Calculated properties

Compound  Symmetry  Case  Theory  V/N [Å^3/atom]  expt.
rhombohedral Ba2In6NiRh  R-3m  -  DFT-r2SCAN  27  -
monoclinic IrPtS4  C2/m  -  r2SCAN+rVV10  17  -
triclinic C16H14N2O10  P-1  -  r2SCAN+rVV10  9  volume = 10.26 Å³/atom (298 K, diffraction)
monoclinic O6Sb2Sn  C2/c  under biaxial strain of -2.4% in the (001) plane  SOGGA11  13  -